formula & method & volume of the unit cell [Å³] \\
\hline
Cr (bcc (α), Im-3m, 2 atoms per cell, 255 K, iodide-process sample, not very pure) & experiment & 23.84 \\
ReSi (FeSi type, P213, 8 atoms per cell) & experiment & 108.8 \\
SbPd (P63/mmc, Z = 2, diffraction) & experiment & 80.42 \\
Cs2CdGe3Se8 (P212121, Z = 4, 293 K, diffraction) & experiment & 1741 \\
RbPb2Br5 (K3_4, I4/mcm, Z = 4) & experiment & 1030 \\
Ba2Br2O (Ibam, 20 atoms per cell, re-indexed published powder X-ray pattern) & experiment & 622.5 \\
Gd2Ge2O7 (Fd-3m, 88 atoms per cell, 295 K, powder XRD) & experiment & 999.6 \\
InY (CsCl type, Pm-3m, Z = 1, 298 K) & experiment & 55.13 \\
CePdBi (F-43m, Z = 4, powder, X-ray diffraction) & experiment & 316.9 \\
C8H7NO2 (P-1, 36 atoms per cell, 173 K, diffraction) & experiment & 349.9 \\
Fe2Nb (MgZn2 type, P63/mmc, 12 atoms per cell, X-ray diffraction) & experiment & 159.8 \\
SnMo6S8 (R-3, hexagonal axes, Z = 3, diffraction) & experiment & 829.5 \\
GaS (R-3m, hexagonal axes, Z = 6, powder X-ray diffraction) & experiment & 263.9 \\
Fe3H4S4O18 (P21/c, Z = 2, diffraction) & experiment & 616.7 \\
Be3N2 (Ia-3, Z = 16, diffraction) & experiment & 540.4 \\
ZnS (cubic, F-43m, 8 atoms per cell, 300 K) & experiment & 158.3 \\
Bi2Sr2CaCu2O8 (2212 tetragonal, I4/mmm, 30 atoms per cell, oxygen content 8+delta) & experiment & 445.8 \\
Zn11Ni2 (I-43m, Z = 4, diffraction) & experiment & 709.9 \\
PrMgSn (I4/mmm, 12 atoms per cell, powder X-ray diffraction) & experiment & 327.1 \\
PbTe (rocksalt, Fm-3m, Z = 4, single crystal, 293 K, single-crystal x-ray diffraction) & experiment & 269.9 \\
BaCSNCl (P21/m, 10 atoms per cell, diffraction) & experiment & 233.2 \\
ThFeAsN (ZrCuSiAs-type (1111) tetragonal, P4/nmm, Z = 2, 300 K, powder XRD) & experiment & 138.9 \\
LiH6C4N2Cl (Pca21, Z = 4, 170 K, diffraction) & experiment & 739.8 \\
KCdB3O6 (C2/c, 88 atoms per cell, 298 K, diffraction) & experiment & 1140 \\
ReO3 (P6322, 8 atoms per cell) & experiment & 91.19 \\
Co2C (Pnnm, Z = 2, diffraction) & experiment & 56.3 \\
Ta2Se8I (I422, 44 atoms per cell, powder X-ray diffraction) & experiment & 1168 \\
Cd2H9C6N12Cl (Pnma, 120 atoms per cell, 293 K, diffraction) & experiment & 1323 \\
Lu7Te2Pd2 (Imm2, Z = 2, diffraction) & experiment & 557.4 \\
CdBiClO2 (P21/m, Z = 2, 293 K, diffraction) & experiment & 186.5 \\
Sb2Pd (Pa-3, 12 atoms per cell, single crystal, single-crystal X-ray diffraction) & experiment & 269.8 \\
ZnIn2S4 (polytype I, P3m1, 7 atoms per cell, 300 K) & experiment & 158.4 \\